According to DFT-r2SCAN, cesium hexafluoroiodate(V) [R-3] (-2% equibiaxial strain in (10-10)) has a lattice constant c of 8.041 Å, a density of 4.225 g/cm³, a mean distance to the nearest neighbour of 2.132 Å, a shortest distance from F to its first shell of neighbours of 1.996 Å, a longest distance from F to its first shell of neighbours of 1.998 Å and a strain normal to the (10-10) plane of 1.025 %.
At the r2SCAN+D3(BJ) level, As substituting for Sb (next to 3 Se and 3 Te) in Sb2Se2Te [R3m] (1 in 14) (remark: doubtful) shows a lattice constant c of 29.54 Å.
According to DFT-PBEsol, ScAuAl [P-62c] (+0.8% equibiaxial strain in (10-10)) (remark: doubtful: the k-mesh, or the interpolation on it, may be too coarse) has a lattice constant c of 7.496 Å, a shortest distance from Sc to its first shell of neighbours of 2.838 Å and a longest distance from Sc to its first shell of neighbours of 3.194 Å. Experiment gives unstrained ScAuAl (P-62c) a = 7.229, c = 7.242 Å (single crystal, 295 K, single-crystal X-ray diffraction).